{"formula": "cubic Ti₄AuS₈", "sg": "F-43m", "xc": "r2SCAN meta-GGA", "enthalpy of formation [eV per atom]": -1.33}
{"formula": "m-ZrO₂", "case": "N_O–Mg_Zr", "xc": "PBE0", "remark": "Mg_Zr–N_O(+5) has rearranged away from the named sites; Mg_Zr–N_O(+5) may not be converged", "ε(+5/+3) − Ev [eV]": 1.48}
{"formula": "tetragonal Sn₄Pd₃Ba₂Ge", "sg": "P-4m2", "xc": "r2SCAN meta-GGA", "average net Bader charge per Ba atom [e]": 1.27, "average net Bader charge per Pd atom [e]": -0.85, "average net Bader charge per Sn atom [e]": 0.12, "average net Bader charge per Ge atom [e]": -0.47}
{"formula": "LaMg2Bi2", "sg": "P-3m1", "xc": "r²SCAN+rVV10", "enthalpy of formation [eV per atom]": -0.64}
{"formula": "CaSe(100) covered by α-W(110), fit 2", "xc": "r²SCAN+rVV10 with HSE06 band edges", "remark": "this method failed a lab check: a barrier's change between two metals on one substrate", "electron barrier height [eV]": 0.368, "hole barrier height [eV]": 2.48}
{"formula": "triclinic Cd(CH₄N₂S)₂(SCN)₂·2H₂O", "sg": "P-1", "xc": "r²SCAN+rVV10", "energy above the ground-state hull [meV per atom]": 88, "cohesive energy Ec [eV per atom]": 4.05, "crystallographic density Dx [g/cm^3]": 2.06}
{"formula": "tetragonal Au₂Ag₉Pd", "sg": "P4/mmm", "xc": "r2SCAN meta-GGA", "remark": "metallic, and in good metals electrons carry most of the heat", "Pugh ratio (K/G)": 3.42, "longitudinal wave velocity [km/s]": 3.69, "vt [km/s]": 1.69, "average acoustic velocity [km/s]": 1.91, "Debye temperature (ΘD) [K]": 221, "lower limit of lattice thermal conductivity [W/m-K]": 0.59}
{"formula": "Pd2CuGa", "sg": "I4/mmm", "xc": "r2SCAN meta-GGA", "bare intraband plasma frequency ħω_p [eV]": 7.14, "unscreened plasma energy (minimum over polarisation directions) [eV]": 6.20, "plasmonic figure of merit −ε′/ε″ at 633 nm": 0.39, "solar absorptance of an opaque sample [%]": 34, "fraction of daylight transmitted by a 10-nm-thick film [%]": 32, "hyperbolic window width [eV]": 0.00}
{"formula": "monoclinic PtNi", "sg": "C2/m", "xc": "r2SCAN meta-GGA", "volume [A^3/atom]": 13.1}
{"formula": "YScPd2", "sg": "Fm-3m", "case": "on the lattice of YScCu2", "xc": "vdW-DF3-opt2", "theoretical E_gap [eV]": 0.00}
{"formula": "monoclinic BaSe₂", "sg": "C2/c", "case": "S_Se center", "xc": "r²SCAN+rVV10 with HSE06 band edges", "remark": "further charges may be stable", "unpaired-electron count n_unp at a net charge of +1": 1, "unpaired-electron count n_unp at a net charge of 0": 0.00}
{"formula": "CdCl₂(0001)/WSe₂(0001) heterojunction", "xc": "r²SCAN+rVV10 with HSE06 band edges", "valence band offset (CdCl₂ relative to WSe₂) [eV]": -3.70, "conduction band offset (CdCl₂ relative to WSe₂) [eV]": -0.250}
{"formula": "trigonal InGeS₃", "sg": "P-31m", "case": "F_S center, optimal growth conditions for forming the defect", "xc": "r²SCAN+rVV10 with HSE06 band edges", "defect formation energy at mid-gap [eV]": 0.94}
{"formula": "rutile VO₂", "sg": "P4₂/mnm", "xc": "PET-OMat-S (machine-learned potential)", "remark": "doubtful: it relaxed to a cell whose proportions differ from the given one's by over 8%", "volume [A^3/atom]": 10.3, "lab value": "volume 9.77 Å³/atom (diffraction)"}
{"formula": "rhombohedral Al₂MgSe₄", "sg": "R-3m", "xc": "M05", "theoretical E_gap [eV]": 3.35}
{"formula": "antifluorite PtK₂Cl₆", "sg": "Fm-3m", "case": "Liᵢ center, chemical potentials set by the host's decomposition products", "xc": "r²SCAN+rVV10 with HSE06 band edges", "remark": "further charges may be stable", "defect formation energy at mid-gap [eV]": 0.32}
{"formula": "orthorhombic PtTi₃P₂", "sg": "Pmc2₁", "xc": "r²SCAN+rVV10", "magnetization M [μB/atom]": 0.00}
{"formula": "rhombohedral LaKS₂", "sg": "R-3m", "case": "T = 300 K", "xc": "r²SCAN+rVV10", "a-axis lattice thermal conductivity [W/m-K]": 5.2, "κph ∥ b [W/m-K]": 5.2, "κ_lat (c axis) [W/m-K]": 2.4}
{"formula": "cubic Ga₄Ni₄La₃ (411)", "sg": "I-43m", "xc": "r2SCAN meta-GGA", "γ_surf [J m-2]": 1.30}
{"formula": "triclinic WTe₃O₁₂", "sg": "P-1", "xc": "r²SCAN shifted to the HSE06 gap", "n(589 nm) at 14° from the a axis": 2.22, "principal refractive index at 589 nm (axis inclined 40° to c)": 2.22, "index of refraction at 589 nm along a principal axis tilted 34° from b": 2.27}
{"formula": "cubic SnTi₃", "sg": "Pm-3m", "case": "uniaxially strained by +1% along [111]", "xc": "vdW-DF3-opt1", "minimum optical phonon frequency ω_min at the Γ point (imaginary modes negative) [1/cm]": 157.4}
{"formula": "trigonal Ba₂GeTe₃", "sg": "P-3m1", "xc": "HSE06 hybrid DFT", "enthalpy of formation [eV per atom]": -1.28}
{"formula": "monoclinic C₁₀H₁₆BrCuN₄Se₂", "sg": "C2/c", "xc": "r²SCAN+rVV10", "EFG tensor eigenvalue Vzz for Br [×10²¹ V/m²]": 16.3, "asymmetry parameter η of the Br EFG tensor": 0.07, "Br quadrupolar coupling constant CQ (absolute value) [MHz]": 121, "Br NQR frequency ν_NQR (highest line) [MHz]": 60.8}
{"formula": "orthorhombic NaGe₂N₃", "sg": "Cmc2₁", "case": "T = 600 K", "xc": "r2SCAN meta-GGA", "50% thermal conductivity accumulation frequency at 100 nm grain size [1/cm]": 108, "90% thermal conductivity accumulation frequency at 100 nm grain size [1/cm]": 265}
{"formula": "tetragonal ordered Sn₀.₂₅Si₀.₂₅Ge₀.₅", "sg": "P-4m2", "case": "under 0.5 GPa pressure", "xc": "GFN1-xTB (tight binding)", "volume [A^3/atom]": 25.1}
{"formula": "monoclinic SbAsTe₃", "sg": "C2/m", "xc": "r²SCAN and r²SCAN+rVV10", "clamped-ion dielectric permittivity ε(∞)": 33.8, "ionic dielectric constant": 65.8, "n": 5.81, "Δn": 2.134, "reflectivity below the band gap": 0.499, "optical polarizability [Å³ per formula unit]": 34.4}
{"formula": "NbV3O10", "sg": "P-4m2", "xc": "r²SCAN+SOC", "intrinsic Seebeck coefficient at 900 K [uV/K]": -284}
{"formula": "SmY15O24", "sg": "C2", "xc": "r2SCAN meta-GGA", "volume [A^3/atom]": 15.0}
{"formula": "Fe13Ge2", "sg": "P-1", "xc": "r2SCAN meta-GGA", "minimum site-exchange energy of two unlike atoms [eV]": -0.16}
{"formula": "HfTe₃(001) on top of GaGeTe(0001)", "xc": "r²SCAN+rVV10", "shortest nearest-neighbor distance across the interface [angstrom]": 3.89, "interface dipole (ID) [eV]": 0.331}
{"formula": "C8H5NO3", "sg": "P21/c", "xc": "HSE06 hybrid DFT", "theoretical Eg^dir [eV]": 2.82, "bandgap calculated with spin–orbit coupling (SOC) [eV]": 2.80}
{"formula": "rhombohedral Ni₉Mg₂Nd", "sg": "R-3m", "xc": "r2SCAN meta-GGA", "elastic tensor component C11 [GPa]": 233, "elastic tensor component C12 [GPa]": 106, "elastic tensor component C13 [GPa]": 86.9, "elastic tensor component C33 [GPa]": 271, "elastic tensor component C44 [GPa]": 67.0, "elastic tensor component C14 [GPa]": 10.8}